Computed values

Formula & Symmetry & System & Method & Remark & Static dielectric constant & experiment \\
\hline
LiNbO3 & P4mm & - & r2SCAN & - & 33.5 & LiNbO3 (R3c): static permittivity 28 (single crystal, 298 K, component along modulating field) \\
Ga2AlB5N8 & R3m & - & r2SCAN+D3(BJ) & - & 9.6 & - \\
TiV$_{2}$O$_{6}$ & Cm & - & r2SCAN+U and HSE06 & - & 30.3 & - \\
KCaCoH$_{6}$ & F$\bar{4}$3m & - & PBEsol & - & 10.3 & - \\
Cd2Zn3S3Se2 & Imm2 & +2% biaxial strain in the (010) plane & PBEsol & doubtful & 10.5 & - \\
MgGa$_{2}$SnN$_{4}$ & I$\bar{4}$2m & - & r2SCAN & - & 10.1 & - \\
KCu$_{2}$BiCl$_{6}$ & R$\bar{3}$ & - & PBEsol & - & 9.5 & - \\
GaAlBAs$_{3}$ & Imm2 & - & PBEsol & doubtful & 13.8 & - \\
Cu4O(SeO3)3 & P-1 & - & r2SCAN and HSE06 & - & 6.4 & - \\
CsInW$_{2}$O$_{8}$ & P$\bar{3}$m1 & - & PBEsol & - & 6.2 & - \\
BaGaAlTe4 & P4/nbm & - & r2SCAN and r2SCAN+rVV10 & - & 10.2 & - \\
LuTa7O19 & P-6c2 & - & r2SCAN & - & 40.6 & - \\
CaMg(TeO$_{3}$)$_{2}$ & C2/c & - & r2SCAN & - & 8.7 & - \\
BaSr$_{3}$SbBr$_{5}$ & Imm2 & -2.4% biaxial strain in (010), no Poisson relaxation & PBEsol & doubtful & 8.8 & - \\
Ag$_{2}$BeSiSe$_{4}$ & I$\bar{4}$ & - & r2SCAN & - & 9.4 & - \\
Li$_{2}$SrCaCu$_{2}$Si$_{2}$S$_{8}$ & P1 & - & r2SCAN & - & 10.2 & - \\
Y4Al2O9 & P21/c & - & r2SCAN & - & 13.8 & - \\
RbNaMg$_{2}$As$_{2}$ & P4mm & - & r2SCAN+D4 & - & 12.7 & - \\
α-caesium chloride & Pm$\bar{3}$m & - & B3LYP & - & 10.4 & static permittivity 7.2 \\
AlMnGd₃S₇ & P6₃, No. 173 & - & r2SCAN and HSE06 & - & 16.4 & - \\
CsRbNa$_{2}$Ti$_{2}$O$_{6}$ & Amm2 & - & r2SCAN & - & 10.4 & - \\
Sr$_{4}$SSe$_{3}$ & Pmmm & - & r2SCAN & - & 10.7 & - \\
BaZnSn2F8 & P-1 & - & r2SCAN and r2SCAN+rVV10 & - & 33.5 & - \\
Ca$_{4}$MnSe$_{5}$ & I$\bar{4}$ & - & r2SCAN+rVV10, with HSE06's ε∞ & - & 6.3 & - \\